* MnVO3-I: r²SCAN+U heat capacity Cv at 50 K 10.0 J/(mol K), heat capacity Cv at 100 K 35.0 J/(mol K), heat capacity Cv at 200 K 75.0 J/(mol K), heat capacity Cv at 298 K 95.5 J/(mol K), heat capacity Cv at 600 K 116.0 J/(mol K), heat capacity Cv at 1000 K 121.5 J/(mol K)
* Fe2P-type dimanganese phosphide (Mn2P) [P-62m, #189]: r2SCAN heat capacity Cv at 50 K 9.3 J/(mol K), heat capacity Cv at 100 K 33.3 J/(mol K), heat capacity Cv at 200 K 58.2 J/(mol K), heat capacity Cv at 298 K 66.3 J/(mol K), heat capacity Cv at 600 K 72.6 J/(mol K), heat capacity Cv at 1000 K 74.1 J/(mol K) [experimental value: heat capacity 73.53 J/(mol K) (298.15 K, adiabatic calorimetry)]
* Li3Y(BO3)2 [P21/c, #14]: r2SCAN heat capacity Cv at 50 K 17 J/(mol K), heat capacity Cv at 100 K 64 J/(mol K), heat capacity Cv at 200 K 143 J/(mol K), heat capacity Cv at 298 K 191 J/(mol K), heat capacity Cv at 600 K 256 J/(mol K), heat capacity Cv at 1000 K 281 J/(mol K)
* Li2B2S5 [Cmcm, #63]: r2SCAN heat capacity Cv at 50 K 37.8 J/(mol K), heat capacity Cv at 100 K 86.4 J/(mol K), heat capacity Cv at 200 K 145.8 J/(mol K), heat capacity Cv at 298 K 174.6 J/(mol K), heat capacity Cv at 600 K 207.0 J/(mol K), heat capacity Cv at 1000 K 217.8 J/(mol K)
* Rb2GeS3 [C2/m, #12]: r²SCAN+rVV10 heat capacity Cv at 50 K 62.4 J/(mol K), heat capacity Cv at 100 K 99.0 J/(mol K), heat capacity Cv at 200 K 128.4 J/(mol K), heat capacity Cv at 298 K 138.6 J/(mol K), heat capacity Cv at 600 K 146.4 J/(mol K), heat capacity Cv at 1000 K 148.8 J/(mol K)
* EuIr2P2 [P3221, #154]: r2SCAN heat capacity Cv at 50 K 36.5 J/(mol K), heat capacity Cv at 100 K 68.5 J/(mol K), heat capacity Cv at 200 K 99.0 J/(mol K), heat capacity Cv at 298 K 111.0 J/(mol K), heat capacity Cv at 600 K 121.0 J/(mol K), heat capacity Cv at 1000 K 123.5 J/(mol K)
* SrCaTi2N4 [P4mm, #99]: r2SCAN heat capacity Cv at 50 K 23.2 J/(mol K), heat capacity Cv at 100 K 65.6 J/(mol K), heat capacity Cv at 200 K 122.4 J/(mol K), heat capacity Cv at 298 K 152.8 J/(mol K), heat capacity Cv at 600 K 184.8 J/(mol K), heat capacity Cv at 1000 K 193.6 J/(mol K)
* SrAl2Ge2 [P-3m1, #164]: r2SCAN heat capacity Cv at 50 K 31.0 J/(mol K), heat capacity Cv at 100 K 72.0 J/(mol K), heat capacity Cv at 200 K 105.5 J/(mol K), heat capacity Cv at 298 K 115.0 J/(mol K), heat capacity Cv at 600 K 122.0 J/(mol K), heat capacity Cv at 1000 K 124.0 J/(mol K)
* PdTiF6 [R-3, #148]: r2SCAN heat capacity Cv at 50 K 35.2 J/(mol K), heat capacity Cv at 100 K 83.2 J/(mol K), heat capacity Cv at 200 K 140.0 J/(mol K), heat capacity Cv at 298 K 165.6 J/(mol K), heat capacity Cv at 600 K 189.6 J/(mol K), heat capacity Cv at 1000 K 196.0 J/(mol K)
* gallium antimonate (GaSbO4) [I41md, #109]: r2SCAN heat capacity Cv at 50 K 9.6 J/(mol K), heat capacity Cv at 100 K 37.2 J/(mol K), heat capacity Cv at 200 K 81.0 J/(mol K), heat capacity Cv at 298 K 107.4 J/(mol K), heat capacity Cv at 600 K 136.2 J/(mol K), heat capacity Cv at 1000 K 144.6 J/(mol K)
* Ba2Nb5O9 [P4/mmm, #123]: r2SCAN heat capacity Cv at 50 K 48 J/(mol K), heat capacity Cv at 100 K 138 J/(mol K), heat capacity Cv at 200 K 262 J/(mol K), heat capacity Cv at 298 K 322 J/(mol K), heat capacity Cv at 600 K 376 J/(mol K), heat capacity Cv at 1000 K 390 J/(mol K)
* elpasolite Rb2NaGaF6: r2SCAN heat capacity Cv at 50 K 58 J/(mol K), heat capacity Cv at 100 K 127 J/(mol K), heat capacity Cv at 200 K 194 J/(mol K), heat capacity Cv at 298 K 220 J/(mol K), heat capacity Cv at 600 K 241 J/(mol K), heat capacity Cv at 1000 K 246 J/(mol K)
* Sn5Se6 [C2/m, #12]: r²SCAN+rVV10 heat capacity Cv at 50 K 154 J/(mol K), heat capacity Cv at 100 K 232 J/(mol K), heat capacity Cv at 200 K 263 J/(mol K), heat capacity Cv at 298 K 270 J/(mol K), heat capacity Cv at 600 K 273 J/(mol K), heat capacity Cv at 1000 K 274 J/(mol K)
* strontium titanate (SrTiO3) [P21/m, #11]: r2SCAN heat capacity Cv at 50 K 17.5 J/(mol K), heat capacity Cv at 100 K 44.0 J/(mol K), heat capacity Cv at 200 K 78.5 J/(mol K), heat capacity Cv at 298 K 96.5 J/(mol K), heat capacity Cv at 600 K 115.5 J/(mol K), heat capacity Cv at 1000 K 121.0 J/(mol K) [experimental value: SrTiO3 (cubic, Pm-3m): heat capacity 100 J/(mol K) (300 K)]
* BaVS3 [Cc]: r2SCAN heat capacity Cv at 50 K 37.0 J/(mol K), heat capacity Cv at 100 K 70.5 J/(mol K), heat capacity Cv at 200 K 102.0 J/(mol K), heat capacity Cv at 298 K 113.0 J/(mol K), heat capacity Cv at 600 K 121.5 J/(mol K), heat capacity Cv at 1000 K 123.5 J/(mol K)
* C8H16Ba2O14 [P-1, #2]: r²SCAN+rVV10 heat capacity Cv at 50 K 104 J/(mol K), heat capacity Cv at 100 K 224 J/(mol K), heat capacity Cv at 200 K 368 J/(mol K), heat capacity Cv at 298 K 472 J/(mol K), heat capacity Cv at 600 K 676 J/(mol K), heat capacity Cv at 1000 K 804 J/(mol K)
* Ba3MgSi2 [Ibam, #72]: r2SCAN heat capacity Cv at 50 K 65.4 J/(mol K), heat capacity Cv at 100 K 109.8 J/(mol K), heat capacity Cv at 200 K 136.8 J/(mol K), heat capacity Cv at 298 K 143.4 J/(mol K), heat capacity Cv at 600 K 148.2 J/(mol K), heat capacity Cv at 1000 K 149.4 J/(mol K)
* MnAlSi [I4mm, #107]: r2SCAN heat capacity Cv at 50 K 3.0 J/(mol K), heat capacity Cv at 100 K 19.8 J/(mol K), heat capacity Cv at 200 K 48.9 J/(mol K), heat capacity Cv at 298 K 60.9 J/(mol K), heat capacity Cv at 600 K 71.1 J/(mol K), heat capacity Cv at 1000 K 73.5 J/(mol K)
* Mn2Os(CN)6 [P-31m]: r2SCAN heat capacity Cv at 50 K 46 J/(mol K), heat capacity Cv at 100 K 116 J/(mol K), heat capacity Cv at 200 K 210 J/(mol K), heat capacity Cv at 298 K 258 J/(mol K), heat capacity Cv at 600 K 314 J/(mol K), heat capacity Cv at 1000 K 342 J/(mol K)
* Ho2CdS4 [Fd-3m, #227]: r²SCAN+rVV10 heat capacity Cv at 50 K 50.4 J/(mol K), heat capacity Cv at 100 K 102.9 J/(mol K), heat capacity Cv at 200 K 148.4 J/(mol K), heat capacity Cv at 298 K 161.7 J/(mol K), heat capacity Cv at 600 K 171.5 J/(mol K), heat capacity Cv at 1000 K 173.6 J/(mol K)
* barium hexahydroxocuprate(II) (Ba2Cu(OH)6) [P21/c, #14]: r2SCAN heat capacity Cv at 50 K 51 J/(mol K), heat capacity Cv at 100 K 114 J/(mol K), heat capacity Cv at 200 K 189 J/(mol K), heat capacity Cv at 298 K 231 J/(mol K), heat capacity Cv at 600 K 290 J/(mol K), heat capacity Cv at 1000 K 318 J/(mol K)
* brown phase BaNd2CuO5: r2SCAN heat capacity Cv at 50 K 41.4 J/(mol K), heat capacity Cv at 100 K 99.9 J/(mol K), heat capacity Cv at 200 K 163.8 J/(mol K), heat capacity Cv at 298 K 190.8 J/(mol K), heat capacity Cv at 600 K 214.2 J/(mol K), heat capacity Cv at 1000 K 220.5 J/(mol K)
* zinc-blende BeS [F-43m]: r2SCAN heat capacity Cv at 50 K 2.2 J/(mol K), heat capacity Cv at 100 K 10.6 J/(mol K), heat capacity Cv at 200 K 26.6 J/(mol K), heat capacity Cv at 298 K 36.0 J/(mol K), heat capacity Cv at 600 K 45.6 J/(mol K), heat capacity Cv at 1000 K 48.2 J/(mol K) [experimental value: heat capacity 34 J/(mol K) (298 K)]
* LaPdIn [P-62m]: r2SCAN heat capacity Cv at 50 K 42.3 J/(mol K), heat capacity Cv at 100 K 63.6 J/(mol K), heat capacity Cv at 200 K 71.7 J/(mol K), heat capacity Cv at 298 K 73.5 J/(mol K), heat capacity Cv at 600 K 74.4 J/(mol K), heat capacity Cv at 1000 K 74.7 J/(mol K)
* CdZn2Se3 [Cc]: r²SCAN+rVV10 heat capacity Cv at 50 K 54.6 J/(mol K), heat capacity Cv at 100 K 103.2 J/(mol K), heat capacity Cv at 200 K 135.0 J/(mol K), heat capacity Cv at 298 K 142.8 J/(mol K), heat capacity Cv at 600 K 147.6 J/(mol K), heat capacity Cv at 1000 K 148.8 J/(mol K)
* Ca3Gd4O9 [R3]: r2SCAN heat capacity Cv at 50 K 74 J/(mol K), heat capacity Cv at 100 K 171 J/(mol K), heat capacity Cv at 200 K 288 J/(mol K), heat capacity Cv at 298 K 338 J/(mol K), heat capacity Cv at 600 K 381 J/(mol K), heat capacity Cv at 1000 K 392 J/(mol K)
* BaSc2S4 [Pnma, #62]: r2SCAN heat capacity Cv at 50 K 34.3 J/(mol K), heat capacity Cv at 100 K 93.1 J/(mol K), heat capacity Cv at 200 K 144.9 J/(mol K), heat capacity Cv at 298 K 159.6 J/(mol K), heat capacity Cv at 600 K 170.8 J/(mol K), heat capacity Cv at 1000 K 172.9 J/(mol K)
* Ca2BiScO6 [P21/c, #14]: r2SCAN heat capacity Cv at 50 K 27 J/(mol K), heat capacity Cv at 100 K 84 J/(mol K), heat capacity Cv at 200 K 164 J/(mol K), heat capacity Cv at 298 K 201 J/(mol K), heat capacity Cv at 600 K 235 J/(mol K), heat capacity Cv at 1000 K 244 J/(mol K)
* strontium orthogermanate (Sr2GeO4) [Fddd, #70]: r2SCAN heat capacity Cv at 50 K 29.4 J/(mol K), heat capacity Cv at 100 K 70.7 J/(mol K), heat capacity Cv at 200 K 116.9 J/(mol K), heat capacity Cv at 298 K 139.3 J/(mol K), heat capacity Cv at 600 K 163.1 J/(mol K), heat capacity Cv at 1000 K 170.1 J/(mol K)
* ScGaTeO6 [P-31c]: r2SCAN heat capacity Cv at 50 K 14.4 J/(mol K), heat capacity Cv at 100 K 52.2 J/(mol K), heat capacity Cv at 200 K 121.5 J/(mol K), heat capacity Cv at 298 K 162.0 J/(mol K), heat capacity Cv at 600 K 205.2 J/(mol K), heat capacity Cv at 1000 K 216.9 J/(mol K)
* BaCuP2O7 [P-1]: r2SCAN heat capacity Cv at 50 K 37 J/(mol K), heat capacity Cv at 100 K 85 J/(mol K), heat capacity Cv at 200 K 146 J/(mol K), heat capacity Cv at 298 K 184 J/(mol K), heat capacity Cv at 600 K 239 J/(mol K), heat capacity Cv at 1000 K 260 J/(mol K)
* C10H12S4 [P-1, #2]: r²SCAN+rVV10 heat capacity Cv at 50 K 65 J/(mol K), heat capacity Cv at 100 K 127 J/(mol K), heat capacity Cv at 200 K 211 J/(mol K), heat capacity Cv at 298 K 273 J/(mol K), heat capacity Cv at 600 K 411 J/(mol K), heat capacity Cv at 1000 K 507 J/(mol K)